Simulation summary

Rb3AsO4 [P63, No. 173] was studied in SevenNet-0 (machine-learned potential), where its formation energy per atom equals -1.67 eV atom⁻¹. When Rb3AsO4 (phase not stated) is measured, the formation enthalpy is -1669 kJ/mol (single crystal, 298.15 K). La2ScIr4Ga3 [P-4m2, No. 115] was studied in r2SCAN, where its formation energy per atom equals -0.86 eV atom⁻¹. Within r2SCAN+rVV10, Rb2NaIrCl6 [P-3m1] is found to have a formation energy per atom of -1.69 eV atom⁻¹. Fe48CuSn15 [Fmm2, No. 42] was studied in r2SCAN, where its formation energy per atom equals 0.07 eV atom⁻¹. Within B3LYP, Sr5Nb4O15 [P-3c1] is found to have a formation energy per atom of -3.22 eV atom⁻¹. ordered Cd0.6Hg0.4S0.8Se0.2 [Imm2, No. 44] was studied in SOGGA (remark: doubtful: it includes the strain energy of another functional's geometry), where its formation energy per atom equals -0.31 eV atom⁻¹. Within r2SCAN+rVV10, Y2Ni2Sn [Immm, No. 71] is found to have a formation energy per atom of -0.60 eV atom⁻¹. CaCuBi [F-43m, No. 216] was studied in PBEsol, where its formation energy per atom equals -0.49 eV atom⁻¹. CaScBi [I4/mmm] was studied in r2SCAN+rVV10, where its formation energy per atom equals -0.83 eV atom⁻¹. Ag2CdI2Br2 [Pmn21] was studied in r2SCAN+rVV10, where its formation energy per atom equals -0.53 eV atom⁻¹. Within HSE06, CoPtSe4 [C2/m, No. 12] (remark: doubtful: it includes the strain energy of another functional's geometry) is found to have a formation energy per atom of -0.38 eV atom⁻¹. Within r2SCAN, Ba2SrSbO6 [Fm-3m] is found to have a formation energy per atom of -2.45 eV atom⁻¹. Within HSE06, Sr2Ni2InSn5 [Amm2, No. 38] is found to have a formation energy per atom of -0.44 eV atom⁻¹. SrSnBr6 [Fm-3m, No. 225] was studied in LDA, where its formation energy per atom equals -1.31 eV atom⁻¹. perovskite Ti3AlN was studied in PBEsol, where its formation energy per atom equals -1.14 eV atom⁻¹. Within BEEF-vdW, ordered SnSe1.5S0.5 [Fmm2, No. 42] is found to have a formation energy per atom of -0.23 eV atom⁻¹. A random substitutional alloy of NiGa0.267Al0.733 [Pm-3m, No. 221] was studied in r2SCAN, where its formation energy per atom equals -0.59 eV atom⁻¹. K2OsBr6 [C2/m, No. 12] was studied in r2SCAN, where its formation energy per atom equals -1.18 eV atom⁻¹. Within PBEsol, Tl5Sn3 [P4/mmm] is found to have a formation energy per atom of 0.00 eV atom⁻¹. Within rev-vdW-DF2, rhombohedral NdOF [R-3m] is found to have a formation energy per atom of -3.93 eV atom⁻¹. Experimentally, NdOF (R-3m) has a formation enthalpy of -1202 kJ/mol, or -4.152 eV/atom (powder, 298 K, oxide melt drop solution calorimetry). Within r2SCAN, YAu7Ga5 [Imm2, No. 44] is found to have a formation energy per atom of -0.29 eV atom⁻¹. Within r2SCAN, SrAg8Al4 [I4/mmm] is found to have a formation energy per atom of -0.18 eV atom⁻¹. Within r2SCAN, MgCoAlGeO6 [R-3, No. 148] is found to have a formation energy per atom of -2.26 eV atom⁻¹. Na3Li3CoBr8 [R-3m] was studied in r2SCAN+U+rVV10, where its formation energy per atom equals -1.54 eV atom⁻¹.